Calculated properties

tungstenite (tungsten disulfide) (P6_3/mmc), carbon on the sulfur site complexed with niobium on the tungsten site by HSE06 => binding energy (positive if they attract) (Fermi level at the valence band's top) -0.23 eV, binding energy (positive if they attract) (Fermi level at mid-gap) -0.45 eV, binding energy (positive if they attract) (Fermi level at the conduction band's bottom) -0.90 eV, binding energy (positive if they attract) (between neutral defects) -0.23 eV
ThOTe (P4/nmm) by r2SCANh (remark: it relaxed far from the starting structure) => calculated least direct gap 1.59 eV; vs experiment: optical gap = 1.45 eV (at an unstated temperature, by optical absorption, on a single crystal)
C2/m AlNbO4(20-1) on P-3m1 La2O3(01-11) by r2SCAN+rVV10 => work of separation 0.88 J/m², shortest distance across 2.00 Å, interface dipole 1.10 eV
Y4Co19Ir (Imm2) by r2SCAN with spin-orbit coupling, self-consistent => self-consistent anisotropy constant K in r2SCAN 4.70 MJ/m³, self-consistent anisotropy energy per magnetic atom in r2SCAN 0.520 meV
La8PdSn2 (C2/m) by r2SCAN => electrons per atom (filled shells, La 5d) 2.2, band centre from the Fermi level (filled shells, La 5d) -1.31 eV, electrons per atom (filled shells, La 4f) 0.1, band centre from the Fermi level (filled shells, La 4f) -1.11 eV, electrons per atom (filled shells, Pd 4d) 9.2, band centre from the Fermi level (filled shells, Pd 4d) -3.53 eV
ordered Mg0.75Hg0.25Te (P-43m), missing magnesium atom, defect formation energy minimized over growth conditions by r2SCAN+rVV10 with HSE06 band edges (remark: further charges may be stable) => formation energy with Fermi level at valence band top (charge +4) 1.50 eV, formation energy with Fermi level at valence band top (charge +2) 1.09 eV, formation energy with Fermi level at valence band top (charge 0) 1.92 eV, formation energy with Fermi level at valence band top (charge -1) 2.64 eV, formation energy with Fermi level at valence band top (charge -2) 3.72 eV
BaRhSb (P2_1/c) by r2SCAN+rVV10 => resistivity times mean free path along worst axis 90.9 ×10⁻¹⁶ Ω m²
amorphous Al–N (50 at.% Al and 50 at.% N), hydrogen on the nitrogen site, mean across sites by r2SCAN (remark: the same calculation in HSE06 failed its lab check in oxides; a learned potential made the glass) => transition level above valence band (+2/+1) 1.41 eV, transition level above valence band (+1/0) 1.15 eV, transition level above valence band (+2/0) 1.28 eV
Rb3P6N11 (P4_132), 300 K by r2SCAN => cubic forces at classical thermal displacements percent of harmonic 12, four phonon percent of heat carrying phonons scattering 6, tunnelling percent of conductivity 21
Sr2Rh3AgBi4 (P-4m2) by r2SCAN+rVV10 => field gradient Vzz (Sr) -1.15 ×10²¹ V/m², field gradient's asymmetry (Sr) 0.38, quadrupole coupling size (Sr) 8.49 MHz, highest NQR line (Sr) 1.40 MHz, field gradient Vzz (Ag) 2.08 ×10²¹ V/m², field gradient's asymmetry (Ag) 0.00
Y5Ga2Pb11 (Cmmm), treated as non-magnetic by r2SCAN => density 9.61 g/cm³, cohesive energy 3.57 eV/atom, states at Fermi level 0.494 per eV per atom
YFe4Ge2 (Pnnm), (120) surface by r2SCAN => surface energy 1.68 J/m²